Calculated properties

Q: What does r²SCAN+rVV10 with HSE06 band edges give for the S self-interstitial in CdI2-type HfS2 (in the growth that favours it most)?
A: The defect formation energy of the +1 charge state for E_F at the valence band edge is 1.46 eV, the defect formation energy of the 0 charge state for E_F at the valence band edge is 1.53 eV, the defect formation energy of the -1 charge state for E_F at the valence band edge is 4.07 eV and the defect formation energy of the -2 charge state for E_F at the valence band edge is 5.18 eV.

Task: estimate the GGA-PBEsol result for Ag3 S8 Sc3 V1 (R-3m).
Answer: average volume per atom 19.1 Å^3/atom

Q: What does r²SCAN+U give for a neutral P vacancy defect in B1 Bi1 Ni2 O10 P2 (P2_1/m) (P-rich)?
A: The ΔE_f without atomic relaxation is 15.91 eV and the variation of the total magnetic moment is 1 Bohr magnetons.

Task: estimate the r²SCAN+rVV10 result for the In2Se3-oct/PbI2 vdW heterojunction.
Answer: E_b 10.1 meV Å⁻², interlayer distance 3.59 Å and interfacial dipole shift 0.104 eV

Task: estimate the r²SCAN result for Ag1 C1 N3 O2 (Pbcm).
Answer: E_above_hull 770 meV/atom, cohesive energy per atom 4.18 eV/atom and volumetric mass density 3.33 g/cm3

Q: What does r²SCAN give for Co4 Mn2 Zn3 (P-3m1)?
A: The plasma frequency ω_p is 5.36 eV, the √⟨v_F²⟩ is 3.96 ×10⁵ m/s, the ρ_0 × λ is 9.53 ×10⁻¹⁶ Ω m², the lowest free-carrier plasma energy is 5.19 eV, the Drude plasma energy (maximum over directions) is 5.45 eV and the resistivity–mean free path product along the best axis is 8.53 ×10⁻¹⁶ Ω m².

Task: estimate the r²SCAN+U result for As2 Co2 O8 Ra1 (R-3).
Answer: formation energy per atom -1.85 eV/atom

Q: What does r²SCAN shifted to the HSE06 gap give for K2 Np3 O12 V1 (C2/m)?
A: The refractive index at 589 nm nearly normal to the bc plane is 2.12, the real part of the refractive index for E ∥ b at 589 nm is 2.14 and the refractive index at 589 nm at 10° to the c axis is 2.19.

Task: estimate the r²SCAN result for Ag1 Cu3 Nb6 (Amm2) (-2.25% biaxial strain in the (010) plane, other dimensions held) (remark: doubtful: two programs disagree under PBEsol).
Answer: elastic strain energy 21.04 meV/atom

Q: What does r²SCAN+rVV10 with HSE06 band edges give for Te on Sb's site in Ba5Sb4 (Cmce) (site 8d at 0.2 0 0, in the growth that favours it most)?
A: The E_form (E_F at midgap) is 0.32 eV.

Q: What does r²SCAN give for Sc3ZnO (Cmcm)?
A: The modulus of the oxygen nuclear quadrupole coupling e²Qq/h is 0.633 MHz and the highest-frequency O NQR line is 0.189 MHz.

Task: estimate the r²SCAN+rVV10 with HSE06 band edges result for monoclinic HfZrO4(10-2) [ferroelectric hafnia (210)] deposited on olivine-type Ca2GeO4(010).
Answer: valence-band offset (film minus the substrate) -0.168 eV and conduction-band offset (film minus the substrate) 0.0990 eV

Task: estimate the r²SCAN result for Fe3 Se4 V1 (P-4) (at 300 K).
Answer: lattice thermal conductivity along the a axis within a single 100 nm grain 2.9 W/(m K), lattice thermal conductivity along the b axis within a single 100 nm grain 2.9 W/(m K) and lattice thermal conductivity along the c axis within a single 100 nm grain 3.2 W/(m K)

Q: What does r²SCAN+rVV10 give for Fr3Rb2(O2)4 (C2/m)?
A: The electric field gradient (EFG) V_zz at rubidium nuclei is -6.89 ×10²¹ V/m², the asymmetry parameter η of the Rb EFG tensor is 0.51, the modulus of the rubidium nuclear quadrupole coupling e²Qq/h is 22.2 MHz and the highest-frequency Rb NQR line is 11.6 MHz.

Task: estimate the r²SCAN result for Co2 Ti3 W1 (P4/mmm).
Answer: distance between the nearest titanium and cobalt atoms 2.60 Å and distance between the nearest titanium and tungsten atoms 2.70 Å

Task: estimate the r²SCAN+rVV10 result for ordered K0.5Na0.5BCl4 (R-3).
Answer: distance between the nearest boron and chlorine atoms 1.85 Å, distance between the nearest sodium and chlorine atoms 2.82 Å and distance between the nearest potassium and chlorine atoms 3.36 Å

Task: estimate the r²SCAN result for Ac2 O7 Sn2 (Fd-3m).
Answer: electron occupation of the 5p subshell per tin atom 0.9, barycentre of the filled part of the Sn 5p band referenced to the valence band edge E_v -3.01 eV, electron occupation of the 2p subshell per oxygen atom 4.9 and barycentre of the filled part of the O 2p band referenced to the valence band edge E_v -1.53 eV

Q: What does r²SCAN give for Ba1 Ge2 Pd1 (Cmcm)?
A: The lightness (L*) is 72, the CIELAB a* is 3, the colour coordinate b* is 6 and the C* is 7.

Task: estimate the r²SCAN+U result for Bi2 Fe1 Hf1 O6 (P2_1/c).
Answer: electric field gradient (EFG) V_zz at hafnium nuclei 4.18 ×10²¹ V/m², asymmetry parameter η of the Hf EFG tensor 0.55, modulus of the hafnium nuclear quadrupole coupling e²Qq/h 341 MHz and highest-frequency Hf NQR line 70.7 MHz

Q: What does r²SCAN+rVV10 with HSE06 band edges give for P21/m HfSe3(001) on Pn-3m SiC2N4(110)?
A: The valence-band offset (film minus the substrate) is 1.92 eV and the conduction-band offset (film minus the substrate) is -2.81 eV.

Q: What does r²SCAN+rVV10 give for Au1 Ba1 La1 S1 Te2(011) surface (Cmcm) (outermost layer Au, subsurface Te)?
A: The theoretical electronic band gap of the surface is 0.77 eV.

Task: estimate the r²SCAN result for CoCr2Se3S (Cm).
Answer: E_above_hull 43 meV/atom, cohesive energy per atom 3.90 eV/atom and volumetric mass density 5.58 g/cm3

Task: estimate the r²SCAN result for Al3 Hf2 W1 (R-3m) (remark: without LO-TO splitting).
Answer: highest Γ-point phonon frequency 494 cm^-1

Q: What does r²SCAN+rVV10 with HSE06 band edges give for Fe on Nb's site in Rb2AgNbS4 (Fddd) (in the growth that favours it most)?
A: The defect formation energy of the +1 charge state for E_F at the valence band edge is 0.76 eV, the defect formation energy of the 0 charge state for E_F at the valence band edge is 1.18 eV, the defect formation energy of the -1 charge state for E_F at the valence band edge is 2.68 eV and the defect formation energy of the -2 charge state for E_F at the valence band edge is 5.11 eV.

Task: estimate the r²SCAN result for rock-salt InP (Fm-3m) (-2.25% uniaxial strain along [111]) (remark: without LO-TO splitting).
Answer: highest Γ-point phonon frequency 164 cm^-1
In the lab, unstrained InP (zinc blende (B3), F-43m) shows a highest zone-centre phonon of 306.9 cm⁻¹ (confocal micro-Raman).

Task: estimate the r²SCAN result for Hg5 Se5 Te1 Zn1 (P3) (+2% biaxial strain in the (0001) plane).
Answer: average volume per atom 30.0 Å^3/atom

Q: What does r²SCAN give for Ca1 Ga2 Pt2(100) surface (I4/mmm) (4.1 Å film)?
A: The mean nearest-neighbour distance is 2.573 Å, the extent of the slab's atomic coordinates along the surface normal is 2.115 Å and the shortest interatomic distance d_min is 2.477 Å.

Task: estimate the r²SCAN result for Ba3 O5 Zn2 (Pbca).
Answer: volumetric mass density 6.08 g/cm3, signed distance to the hull of all other phases (positive above) 59 meV/atom and cohesive energy per atom 4.65 eV/atom

Task: estimate the r²SCAN result for Ir1 Mg2 Pt1 (P4/mmm).
Answer: optical absorption per unit volume of a small spherical particle in water between 400 and 700 nm 20 μm²/μm³ and optical absorption per unit volume of a small spherical particle in water between 700 and 1350 nm 4.7 μm²/μm³

Task: estimate the r²SCAN result for a substitutionally disordered alloy of Mg0.1Zn0.9SiAs2 (I-42d).
Answer: average volume per atom 21.6 Å^3/atom

Task: estimate the r²SCAN+U+rVV10 result for As2 F12 Mn1 (P-1).
Answer: electron occupation of the 3d subshell per manganese atom 5.1, barycentre of the filled part of the Mn 3d band referenced to the valence band edge E_v -1.29 eV, electron occupation of the 4s subshell per arsenic atom 0.6, barycentre of the filled part of the As 4s band referenced to the valence band edge E_v -10.25 eV, electron occupation of the 4p subshell per arsenic atom 0.9 and barycentre of the filled part of the As 4p band referenced to the valence band edge E_v -6.44 eV

Q: What does r²SCAN+rVV10 give for glassy ZnO–In2O3–Ga2O3–SiO2 (79.3 mol% ZnO, 11.5 mol% In2O3, 3.4 mol% Ga2O3, 5.7 mol% SiO2) (remark: a learned potential made the glass)?
A: The 300 K min. thermal conductivity (Cahill-Pohl) is 0.92 W/(m K), the Cahill-Pohl minimum thermal conductivity at high temperature is 1.0 W/(m K), the longitudinal acoustic velocity is 5.14 km s⁻¹ and the transverse acoustic velocity is 2.46 km s⁻¹.